Simulation summary

Na₂GaAlSi₂ (#187) by r²SCAN+rVV10 => average volume per atom 22.6 Å³/atom
K2MnP2 (Ibam) by r2SCAN meta-GGA => transport spin polarization 100 %, ωp,min over all directions 0.21 eV, maximum plasma frequency over all directions 3.67 eV, ρ0λ 57.9 10⁻¹⁶ Ω m², resistivity–mean free path product along the most favorable axis 19.5 10⁻¹⁶ Ω m², root-mean-square Fermi speed ⟨v_F²⟩^(1/2) 5.24 10⁵ m/s
wurtzite Si₀.₅Ge₀.₅, under biaxial strain of -0.8% in the (0001) plane by HSE06@PBE => calculated bandgap energy 0.95 eV; vs experiment: Si0.5Ge0.5 (alloy, amorphous): optical gap 1.43 eV (film, hydrogenated a-Si,Ge:H, about 50 at.% Ge, magnetron sputtered, Tauc plot)
ordered AlP₀.₅Sb₀.₅ (#115), under an applied pressure of 2 GPa by GW (G0W0@LDA) => calculated min. direct gap 1.020 eV
Mg2Ir6B (Fm-3m) by DFT (PBE) => magnetic moment per atom 0.00 Bohr magnetons per atom
FeAsO₄ (#152) by r2SCAN meta-GGA => average volume per atom 14.8 Å³/atom; vs experiment: FeAsO4 (P21/c): volume 12.36 Å³/atom (diffraction)
NaBaCd₄ (#216) by r2SCAN meta-GGA => crystallographic density Dx 6.13 g/cm³, cohesive energy 1.47 eV atom⁻¹, electronic density of states at the Fermi level N(EF) 0.53 per eV per atom
PdSc6I10 (P-1) by r²SCAN+rVV10 => crystallographic density Dx 4.95 g/cm³, energy relative to competing phases 7 meV atom⁻¹, cohesive energy 3.86 eV atom⁻¹